Calculated properties

Compound & Symmetry & Case & lab value & Functional & Remark & Result \\
\hline
Al$_{4}$GaPd & I4$_{1}$/amd & - & - & r²SCAN & - & real dielectric function ε$_{1}$(633 nm) 15; imaginary part of the relative permittivity at 633 nm 19 \\
NbV2W2 & R-3m & - & - & r²SCAN & - & calculated E$_{gap}$ 0.00 eV \\
Co$_{3}$MnB$_{4}$ & Pm & - & Co0.75Mn0.25B (alloy, Pnma): saturation moment per atom 0.2646 μB (VSM) & r²SCAN & - & highest magnetic moment on any atom 2.19 Bohr magnetons; μ_0M_s 0.42 T; magnitude of the spin polarisation P at the Fermi energy 64 %; energy advantage of parallel spin alignment over the best alternative arrangement 12 meV per magnetic atom \\
In$_{3}$AgP$_{2}$Te$_{2}$ & P-4m2 & - & - & r2SCAN+rVV10 shifted to the HSE06 gap & - & long-wavelength refractive index 3.08; electronic contribution to the dielectric constant 9.51; n at 589 nm 3.20; birefringence in the long-wavelength limit 0.047; Δn(589 nm) 0.459; absorption threshold for vertical transitions at α = 1 μm⁻¹ 0.78 eV \\
InV3O8 & P1 & - & - & r2SCAN+U & - & 2p-projected electron count per O site in the occupied bands 4.8; band center ε_2p − E$_{VBM}$ of occupied O states -4.05 eV \\
C$_{4}$H$_{6}$ClCuN$_{10}$(100) & P2/c & H-terminated, with N beneath, from the bulk band edges & - & r2SCAN+rVV10 & - & surface EA 4.76 eV \\
BaPdAlSi2 & I-4m2 & (100) surface, 6.4 Å film & - & PBEsol & - & vacuum work function 3.71 eV \\
MoW$_{2}$SiC$_{4}$(11-20) & P3m1 & 6.2 Å thick & - & r²SCAN & doubtful: the cells may differ in a second way, such as a distortion that only some of them made, so their differences needn't come from the stated change & calculated E$_{gap}$ 0.00 eV \\
Ca2AgAl7 & P4mm & neutral Al vacancy (site 4 of 5), 40-atom cell, from the pure elements & - & LDA & doubtful: it includes the strain energy of another functional's geometry & energy of formation 1.68 eV \\
α-V$_{2}$O$_{5}$(100) & Pmmn & 7.1 Å thick & - & r2SCAN+D3(BJ) & - & surface ionization energy 7.92 eV \\
α-Al2O3 & R-3c & C on Al's site next to interstitial O & - & PBE0 & - & pair binding energy (C$_{Al}^{•}$ + O$_{i}^{•}$ -> (C$_{Al}$-O$_{i}$)$^{••}$, > 0 is attractive) 1.38 eV; pair binding energy (C$_{Al}^{•}$ + O$_{i}^{×}$ -> (C$_{Al}$-O$_{i}$)$^{•}$, > 0 is attractive) 1.04 eV; pair binding energy (C$_{Al}^{•}$ + O$_{i}$′′ -> (C$_{Al}$-O$_{i}$)′, > 0 is attractive) 3.59 eV; pair binding energy (C$_{Al}$′ + O$_{i}$′′ -> (C$_{Al}$-O$_{i}$)′′′, > 0 is attractive) 2.50 eV \\
LaPdBi2 & P4/nmm & - & - & PBEsol & - & V/N 26.4 Å³ per atom \\
Ag$_{2}$HBr$_{4}$ & P-1 & - & - & r2SCAN+rVV10 & - & calculated E$_{gap}$ 0.00 eV \\
KMo$_{3}$O$_{14}$P$_{2}$ & P2$_{1}$/m & - & - & HSE06 & - & maximum magnitude of the atomic-sphere moment μ(Mo) 0.39 Bohr magnetons \\
AlInMgO$_{4}$ & P4$_{1}$22 & - & - & r²SCAN & - & band gap pressure coefficient 32.5 meV/GPa; calculated dE_g/d ln V -5.92 eV; calculated V(∂E$_{g}$^dir/∂V) -5.72 eV; modulus of hydrostatic compression 182 GPa \\
Ti8AlSn2 & C2/m & - & - & r²SCAN & - & V/N 17.9 Å³ per atom \\
C$_{10}$H$_{7}$CuN$_{7}$O & P-1 & - & - & r2SCAN+rVV10 & - & O quadrupolar coupling constant C$_{Q}$ (absolute value) 8.71 MHz; highest O NQR frequency 2.32 MHz \\
ErCsS$_{2}$ & R-3m & - & - & r2SCAN+rVV10 shifted to the HSE06 gap & 4f levels left out & absorption threshold for vertical transitions at α = 1 μm⁻¹ 3.68 eV; calculated excess of the optical onset over the energy gap 0.69 eV; absorption threshold for vertical transitions at α = 10 μm⁻¹ 3.84 eV; α$_{direct}$ at λ = 589 nm 0.00 per μm; ideal solar cell efficiency η (thickness L = 0.5 μm, direct absorption) 0.5 % \\
Ru$_{3}$FeSc$_{4}$ & I4/mmm & - & - & r²SCAN & - & Drude plasma frequency 4.27 eV; root-mean-square Fermi velocity 4.85 ×10⁵ m/s; ρλ 14.1 ×10⁻¹⁶ Ω m²; minimum plasma frequency 3.07 eV; maximum plasma energy ħω_p 4.76 eV; ρλ product along the best axis 11.5 ×10⁻¹⁶ Ω m² \\
SnMoF5 & C2/c & - & - & r2SCAN+U & - & 5s-projected electron count per Sn site in the occupied bands 1.8; band center ε_5s − E$_{VBM}$ of occupied Sn states -3.44 eV; 5p-projected electron count per Sn site in the occupied bands 0.8; band center ε_5p − E$_{VBM}$ of occupied Sn states -4.26 eV; 4d-projected electron count per Mo site in the occupied bands 3.8; band center ε_4d − E$_{VBM}$ of occupied Mo states -2.54 eV \\
Al$_{4}$Zn$_{4}$La$_{3}$ & Immm & - & - & r²SCAN & - & shear modulus μ 42.5 GPa; elastic modulus (E) 106 GPa; Poisson coefficient 0.24; volumetric mass density 5.32 g/cc; modulus of hydrostatic compression 68.3 GPa; A^U 0.54 \\
InAu$_{4}$MgSc$_{2}$ & R-3m & - & - & r²SCAN & - & (ρλ)_max (worst transport axis) 15.9 ×10⁻¹⁶ Ω m² \\
skutterudite Os$_{4}$LaSb$_{12}$ & - & - & - & revPBE+D3 & - & formation energy -0.23 eV per atom \\
AlPdZr$_{4}$ & I422 & - & - & r²SCAN & - & 4d-projected local density of states at the Fermi level per eV per zirconium atom 1.24; 4d-projected local density of states at the Fermi level per eV per palladium atom 0.26; 3p-projected local density of states at the Fermi level per eV per aluminum atom 0.35 \\